{"compound": "LaMgB3O7", "space_group": "Cmme", "method": "DFT-r2SCAN", "C_V at 50 K [J/(mol K)]": 14, "C_V at 100 K [J/(mol K)]": 47, "C_V at 200 K [J/(mol K)]": 116, "C_V at 298 K [J/(mol K)]": 170, "C_V at 600 K [J/(mol K)]": 250, "C_V at 1000 K [J/(mol K)]": 280}
{"compound": "TiWO3", "space_group": "C2/m", "system": "(100) surface, 5.2 Å film", "method": "PBEsol+DMFT", "Sommerfeld coefficient [mJ/(mol K²)]": 4.830}
{"compound": "hexagonal Ni2Y2Te", "space_group": "P-6m2", "system": "(0001) plane strained biaxially by -2%", "method": "PBEsol+DMFT", "Sommerfeld coefficient [mJ/(mol K²)]": 15.515}
{"compound": "Pd3Te4", "space_group": "C2/m", "method": "r2SCAN, harmonic", "r2SCAN ratio of the top to the bottom of the first phonon gap (1 if gapless)": 1, "r2SCAN ZPE [meV atom⁻¹]": 19.8, "phonon entropy at 298 K calculated with r2SCAN [J/(mol K)]": 307.3}
{"compound": "AuAgSe4", "space_group": "P2/c", "method": "DFT-PBEsol", "lowest Γ-point phonon frequency excluding acoustic modes (imaginary reported as negative) [cm^-1]": 53.22, "directionally averaged linear coefficient of thermal expansion (CTE) at 300 K [ppm/K]": 14.88, "Grüneisen γ(300 K)": 1.021, "Cp (300 K) [J/(mol K)]": 145.98, "S(298.15 K) [J/(mol K)]": 245.94}
{"compound": "hexagonal Ni9ZrSc2", "space_group": "P63/mmc", "method": "DFT-r2SCAN", "convex hull distance ΔE_hull [meV atom⁻¹]": 14, "cohesive energy E_c [eV per atom]": 5.04, "density of states at the Fermi energy [per eV per atom]": 0.84, "bare linear specific-heat coefficient γ_b [mJ/(mol K²)]": 23.8, "ρ [g/cc]": 7.63}
{"compound": "double perovskite ReNiSr2O6", "method": "DFT-r2SCAN", "convex hull distance ΔE_hull [meV atom⁻¹]": 8, "cohesive energy E_c [eV per atom]": 5.61, "density of states at the Fermi energy [per eV per atom]": 0.22, "bare linear specific-heat coefficient γ_b [mJ/(mol K²)]": 5.2, "ρ [g/cc]": 7.08, "ΔE_f with SOC [eV per atom]": -2.327}
{"compound": "V2Pt2Se5Te3", "space_group": "P3m1", "method": "PBEsol+DMFT", "Sommerfeld coefficient [mJ/(mol K²)]": 83.89}
{"compound": "orthorhombic NiCuLa3", "space_group": "Cmcm", "method": "PBEsol+DMFT", "Sommerfeld coefficient [mJ/(mol K²)]": 17.460}
{"compound": "orthorhombic TiBr2Cl", "space_group": "Amm2", "system": "(100) plane strained biaxially by +0.5%", "method": "PBEsol+DMFT", "Sommerfeld coefficient [mJ/(mol K²)]": 15.816}
{"compound": "MgGeAs2", "space_group": "I-42d", "method": "DFT-PBEsol", "lowest Γ-point phonon frequency excluding acoustic modes (imaginary reported as negative) [cm^-1]": 62.45, "directionally averaged linear coefficient of thermal expansion (CTE) at 300 K [ppm/K]": 3.597, "Grüneisen γ(300 K)": 0.395, "Cp (300 K) [J/(mol K)]": 92.40, "S(298.15 K) [J/(mol K)]": 133.36}
{"compound": "tetragonal Sn2PdNiLa", "space_group": "P4/nmm", "method": "DFT-r2SCAN", "convex hull distance ΔE_hull [meV atom⁻¹]": 0.0, "cohesive energy E_c [eV per atom]": 4.57, "density of states at the Fermi energy [per eV per atom]": 0.56, "bare linear specific-heat coefficient γ_b [mJ/(mol K²)]": 6.55, "ρ [g/cc]": 8.43, "ΔE_f with SOC [eV per atom]": -0.733}
{"compound": "monoclinic Au2La3", "space_group": "C2/m", "method": "DFT-r2SCAN", "convex hull distance ΔE_hull [meV atom⁻¹]": 78, "cohesive energy E_c [eV per atom]": 4.39, "density of states at the Fermi energy [per eV per atom]": 1.01, "bare linear specific-heat coefficient γ_b [mJ/(mol K²)]": 11.85, "ρ [g/cc]": 8.75, "ΔE_f with SOC [eV per atom]": -0.687}
{"compound": "Sc2Al", "space_group": "P63/mmc", "method": "DFT-r2SCAN", "equilibrium volume at 300 K [Å³/atom]": 21.53, "density ρ at T = 300 K [g/cc]": 3.01, "static bulk modulus B_0 [GPa]": 73, "bulk modulus at 0 K [GPa]": 72, "bulk modulus at 300 K [GPa]": 71, "heat capacity at constant pressure (T = 300 K) [J/(mol K)]": 72.0}
{"compound": "orthorhombic ZnPt5Ni2", "space_group": "Pbam", "method": "DFT-r2SCAN", "convex hull distance ΔE_hull [meV atom⁻¹]": 24, "cohesive energy E_c [eV per atom]": 5.12, "density of states at the Fermi energy [per eV per atom]": 0.74, "bare linear specific-heat coefficient γ_b [mJ/(mol K²)]": 13.92, "ρ [g/cc]": 17.18, "ΔE_f with SOC [eV per atom]": -0.212}
{"compound": "monoclinic SnGa3Mg6", "space_group": "P21/c", "method": "DFT-r2SCAN", "convex hull distance ΔE_hull [meV atom⁻¹]": 122, "cohesive energy E_c [eV per atom]": 2.28, "density of states at the Fermi energy [per eV per atom]": 0.24, "bare linear specific-heat coefficient γ_b [mJ/(mol K²)]": 5.7, "ρ [g/cc]": 3.69, "ΔE_f with SOC [eV per atom]": -0.072}
{"compound": "amorphous La2O3-SiO2-ZrO2 (28.4 mol% SiO2 and 22.4 mol% ZrO2, balance La2O3)", "method": "r2SCAN+rVV10", "remark": "a learned potential made the glass", "vibrational entropy at 300 K [k_B per atom]": 2.74, "zero-point energy [meV atom⁻¹]": 63.1}
{"compound": "orthorhombic Ni4Co4N", "space_group": "Pmm2", "system": "(2+2) SL", "method": "PBEsol+DMFT", "Sommerfeld coefficient [mJ/(mol K²)]": 140.94}
{"compound": "triclinic Ag2AsPS4", "space_group": "P1", "method": "r2SCAN+rVV10", "vibrational contribution to the entropy at 50 K [J/(mol K)]": 49.6, "vibrational contribution to the entropy at 100 K [J/(mol K)]": 111.2, "vibrational contribution to the entropy at 200 K [J/(mol K)]": 208.0, "vibrational contribution to the entropy at 298 K [J/(mol K)]": 276.8, "vibrational contribution to the entropy at 600 K [J/(mol K)]": 408.8, "vibrational contribution to the entropy at 1000 K [J/(mol K)]": 508.8}
{"compound": "tetragonal NbGeP", "space_group": "P4/nmm", "method": "PBEsol+DMFT", "Sommerfeld coefficient [mJ/(mol K²)]": 2.307}
{"compound": "tetragonal SnMg2SiAs4", "space_group": "I-4", "method": "r2SCAN+rVV10", "vibrational contribution to the entropy at 50 K [J/(mol K)]": 30.4, "vibrational contribution to the entropy at 100 K [J/(mol K)]": 85.6, "vibrational contribution to the entropy at 200 K [J/(mol K)]": 181.6, "vibrational contribution to the entropy at 298 K [J/(mol K)]": 250.4, "vibrational contribution to the entropy at 600 K [J/(mol K)]": 382.4, "vibrational contribution to the entropy at 1000 K [J/(mol K)]": 483.2}
{"compound": "monoclinic Au5Mn3", "space_group": "C2/m", "method": "DFT-r2SCAN", "convex hull distance ΔE_hull [meV atom⁻¹]": 53, "cohesive energy E_c [eV per atom]": 3.61, "density of states at the Fermi energy [per eV per atom]": 0.34, "bare linear specific-heat coefficient γ_b [mJ/(mol K²)]": 6.40, "ρ [g/cc]": 14.21, "ΔE_f with SOC [eV per atom]": -0.278}
{"compound": "orthorhombic SnFeMg14", "space_group": "Amm2", "method": "DFT-r2SCAN", "convex hull distance ΔE_hull [meV atom⁻¹]": 100, "cohesive energy E_c [eV per atom]": 1.94, "density of states at the Fermi energy [per eV per atom]": 0.39, "bare linear specific-heat coefficient γ_b [mJ/(mol K²)]": 14.9, "ρ [g/cc]": 2.47, "ΔE_f with SOC [eV per atom]": 0.051}
{"compound": "Th2C2Se", "space_group": "C2/c", "method": "DFT-r2SCAN", "convex hull distance ΔE_hull [meV atom⁻¹]": 0.0, "cohesive energy E_c [eV per atom]": 7.04, "density of states at the Fermi energy [per eV per atom]": 0.31, "bare linear specific-heat coefficient γ_b [mJ/(mol K²)]": 3.65, "ρ [g/cc]": 9.36, "ΔE_f with SOC [eV per atom]": -1.103}
{"compound": "ilmenite-type MgSnO3", "space_group": "R-3", "method": "DFT-PBEsol", "directionally averaged linear coefficient of thermal expansion (CTE) at 300 K [ppm/K]": 7.633, "Grüneisen γ(300 K)": 1.242, "Cp (300 K) [J/(mol K)]": 95.40, "S(298.15 K) [J/(mol K)]": 83.55}
{"compound": "orthorhombic beryllium telluride (BeTe)", "space_group": "Cmc21", "measured": "BeTe (F-43m): linear thermal expansion coefficient = 7.66 10⁻⁶/K (300 K, handbook value)", "method": "PET-OMAD-S (machine-learned potential)", "directionally averaged linear coefficient of thermal expansion (CTE) at 300 K [ppm/K]": 6.387, "Grüneisen γ(300 K)": 0.734, "Cp (300 K) [J/(mol K)]": 41.26, "S(298.15 K) [J/(mol K)]": 52.94}
{"compound": "rhombohedral Nb2TaC2", "space_group": "R-3m", "method": "DFT-r2SCAN", "convex hull distance ΔE_hull [meV atom⁻¹]": 30, "cohesive energy E_c [eV per atom]": 7.86, "density of states at the Fermi energy [per eV per atom]": 0.32, "bare linear specific-heat coefficient γ_b [mJ/(mol K²)]": 3.75, "ρ [g/cc]": 10.07, "ΔE_f with SOC [eV per atom]": -0.651}
{"compound": "cubic BiCuPd2", "space_group": "Fm-3m", "method": "DFT-r2SCAN", "convex hull distance ΔE_hull [meV atom⁻¹]": 97, "cohesive energy E_c [eV per atom]": 3.71, "density of states at the Fermi energy [per eV per atom]": 0.34, "bare linear specific-heat coefficient γ_b [mJ/(mol K²)]": 3.20, "ρ [g/cc]": 11.94, "ΔE_f with SOC [eV per atom]": -0.060}
{"compound": "monoclinic MgSiAsP", "space_group": "Cc", "method": "DFT-r2SCAN", "C_V at 50 K [J/(mol K)]": 17.2, "C_V at 100 K [J/(mol K)]": 42.0, "C_V at 200 K [J/(mol K)]": 73.2, "C_V at 298 K [J/(mol K)]": 85.6, "C_V at 600 K [J/(mol K)]": 96.0, "C_V at 1000 K [J/(mol K)]": 98.4}
{"compound": "orthorhombic Zn4CdO5", "space_group": "Cmc21", "method": "PET-MAD, harmonic, on a structure that the potential relaxed and DFT didn't", "upper-to-lower edge frequency ratio of the lowest phonon band gap (machine-learning potential, 1 if no gap)": 1, "E_ZP (ML potential) [meV atom⁻¹]": 56.1, "harmonic lattice entropy at 298 K from ML force field phonons [J/(mol K)]": 234}
{"compound": "orthorhombic La5Ca2Si2", "space_group": "Cmce", "method": "DFT-r2SCAN", "convex hull distance ΔE_hull [meV atom⁻¹]": 82, "cohesive energy E_c [eV per atom]": 4.02, "density of states at the Fermi energy [per eV per atom]": 0.82, "bare linear specific-heat coefficient γ_b [mJ/(mol K²)]": 17.28, "ρ [g/cc]": 4.30}
{"compound": "cubic Ni4AuZr", "space_group": "F-43m", "method": "PBEsol+DMFT", "Sommerfeld coefficient [mJ/(mol K²)]": 14.010}